Computed values

compound	symmetry	theory	vibrational entropy (50 K) [J/(mol K)]	vibrational entropy (100 K) [J/(mol K)]	vibrational entropy (200 K) [J/(mol K)]	vibrational entropy (298 K) [J/(mol K)]	vibrational entropy (600 K) [J/(mol K)]	vibrational entropy (1000 K) [J/(mol K)]	observed
Li2CsCl3	#60	r2SCAN+rVV10	39.0	89.4	163.2	214.8	314.4	389.4	-
CoMnTiGe	#216	r2SCAN	2.4	18.8	60.8	94.4	160.0	210.0	-
SnRb2Cl6	#225	r2SCAN+rVV10	69.3	158.4	285.3	368.1	520.2	633.6	standard entropy 377.6 J/(mol K) (298.15 K, low-temperature calorimetry)
BiSr4SbO	#107	r2SCAN+rVV10	46.9	122.5	224.7	289.8	409.5	497.7	-
Ba2PrRuO6	C2/m	r2SCAN	29	87	189	266	423	547	-
RbYbO2	R-3m	r2SCAN	11.6	36.4	79.6	112.4	177.2	226.8	-
AuLaOTe	#67	r2SCAN	32.4	70.8	124.4	160.4	227.2	277.6	-
VMnO3	#2	r2SCAN+U	3.5	18.0	55.5	90.0	165.0	226.0	-
FeNiAgF6	#163	r2SCAN+U	27.0	76.5	167.4	239.4	383.4	495.0	-
IrScBa3O6	#167	r2SCAN	23	79	185	270	442	579	-
NiYSi3	#65	r2SCAN	5.5	29.5	81.5	122.5	203.0	265.5	-
MgCaSrSbAs	#36	r2SCAN+rVV10	22.5	68.0	137.5	183.5	268.5	331.5	-
BaSnSi3O9	P-6c2	r2SCAN	20	64	158	239	427	591	-
In2AgAsTe2	#119	r2SCAN+rVV10	61.2	126.6	216.0	273.0	375.6	451.8	-
ZnGeO3	#15	r2SCAN	6.0	24.0	63.5	97.0	170.5	230.5	-
CdPbSrO2Br2	#8	r2SCAN	48.3	114.8	205.8	267.4	383.6	471.1	-
full-Heusler InTiNi2	-	r2SCAN	15.2	47.2	101.6	138.0	205.6	256.4	-
AlOF	#62	r2SCAN	1.2	7.2	24.9	42.6	84.6	120.0	-
ordered BaSe0.5S0.5	#59	r2SCAN+rVV10	12.8	34.8	65.2	84.2	118.6	144.0	-
PtS2	Fd-3m	r2SCAN	6.9	20.7	51.3	75.9	124.5	161.7	PtS2 (P-3m1): standard entropy 74.68 J/(mol K) (298 K)
ordered Mg0.5Zn0.5Se	#122	r2SCAN+rVV10	8.8	24.6	50.4	68.2	101.8	127.0	-
FeBa2SbS5	#62	r2SCAN+rVV10	42.3	117.0	234.9	315.0	465.3	578.7	-
GaNb2C MAX phase	#194	r2SCAN	6.4	27.2	67.2	98.0	160.4	209.6	-
ZnC4N2S4O8F12	#14	r2SCAN+rVV10	87	211	422	592	989	1339	-